Simulation summary

Au4GaGe (P2/m)
functional: DFT (r2SCAN)
Fermi-level density of states: 0.30 per eV per atom

rutile vanadium dioxide(110) surface (P42/mnm, tetragonal), film thickness 9.6 Å
functional: vdW-DF2
remark: doubtful: it includes the strain energy of another functional's geometry
specific surface energy: 0.61 J m-2

ScInCl6 (C2, monoclinic)
functional: r2SCAN+rVV10
effective electron mass in the b direction: 2.1 m0
conduction-band effective mass at 3° from the a axis: 2.1 m0
electron mass 3° off the ab-plane normal: 18 m0

WO2 (I41/amd)
functional: TM
calculated band-gap energy: 0.00 eV

Cd6Si2N (Fm-3m, cubic)
functional: LAK
DOS within ~0.2 eV of E_F: 0.318 states/eV per atom

iridium diselenide (Pnma, orthorhombic), electrons as charge carriers
functional: HSE06 with spin–orbit coupling
thermopower at 900 K for a doping level of 1e+18 cm⁻³: 34 μV K⁻¹
thermopower at 900 K for a doping level of 1e+19 cm⁻³: 34 μV K⁻¹
thermopower at 900 K for a doping level of 1e+20 cm⁻³: 30 μV K⁻¹
thermopower at 900 K for a doping level of 1e+21 cm⁻³: -10 μV K⁻¹

Mg2CoWO6 (R3, rhombohedral)
functional: r2SCAN+U
bulk modulus K: 155 GPa

TlAlGeS3 (P21/m, monoclinic), S antisite on the Al site, at the chemical potential limit most favorable to the defect
functional: r2SCAN with HSE06 band edges
formation energy E_f of the defect with charge +1 for a Fermi level at the top of the valence band: 3.40 eV
formation energy E_f of the defect with charge 0 for a Fermi level at the top of the valence band: 3.21 eV
formation energy E_f of the defect with charge -1 for a Fermi level at the top of the valence band: 3.22 eV

Mg7SiN6 (Ibam, orthorhombic), holes
functional: HSE06 with spin–orbit coupling
thermopower at 600 K for a doping level of 1e+18 cm⁻³: 648 μV K⁻¹
thermopower at 600 K for a doping level of 1e+19 cm⁻³: 450 μV K⁻¹
thermopower at 600 K for a doping level of 1e+20 cm⁻³: 263 μV K⁻¹
thermopower at 600 K for a doping level of 1e+21 cm⁻³: 125 μV K⁻¹

KZnRhF6 (Imma, orthorhombic)
functional: DFT (r2SCAN)
energy above hull (E_hull): 16 meV/atom
atomization energy per atom: 3.81 eV/atom
density: 3.88 g/cm^3

PbHgSe2 (C2/m, monoclinic)
functional: DFT (r2SCAN)
average volume per atom: 26.5 Å³/atom

CaPt3O6 (Cmmm), Ca vacancy, in the growth that favours it most
functional: r2SCAN with HSE06 band edges
remark: further charges may be stable
formation energy E_f of the defect with charge -2 for a Fermi level at the top of the valence band: 2.64 eV

Y2GaP (Cmcm, orthorhombic)
functional: DFT (r2SCAN)
average net Bader charge per Y atom: 1.72 e
average net Bader charge per Ga atom: -1.45 e
average net Bader charge per P atom: -2.00 e

SiS2 (Pna21), +1.5% biaxial strain in the (001) plane, other dimensions held
functional: HISS
remark: without LO-TO splitting
ω_max(Γ): 597 cm^-1
observed: unstrained SiS2 (bulk chain structure of edge-sharing tetrahedra, Ibam): highest zone-centre phonon 630 cm⁻¹ (Raman)

LiPrO2 (P21/c, monoclinic), substitutional N on the O site, 4e Wyckoff site, (x, y, z) = (0.41, 0.24, 0.98)
functional: r2SCAN with HSE06 band edges
remark: 4f levels left out
trap level E_t − E_v (+3/+2): 0.73 eV
trap depth E_c − E_t (+3/+2): 4.23 eV
trap level E_t − E_v (+2/0): 1.24 eV
trap depth E_c − E_t (+2/0): 3.72 eV
trap level E_t − E_v (0/−1): 2.02 eV
trap depth E_c − E_t (0/−1): 2.94 eV

Mg(HSeO3)2 (P21/c), holes
functional: HSE06 with spin–orbit coupling
remark: The holes are so heavy that they may hop rather than move in bands, which the calculation assumes
thermopower at 600 K for a doping level of 1e+18 cm⁻³: 807 μV K⁻¹
thermopower at 600 K for a doping level of 1e+19 cm⁻³: 609 μV K⁻¹
thermopower at 600 K for a doping level of 1e+20 cm⁻³: 410 μV K⁻¹
thermopower at 600 K for a doping level of 1e+21 cm⁻³: 209 μV K⁻¹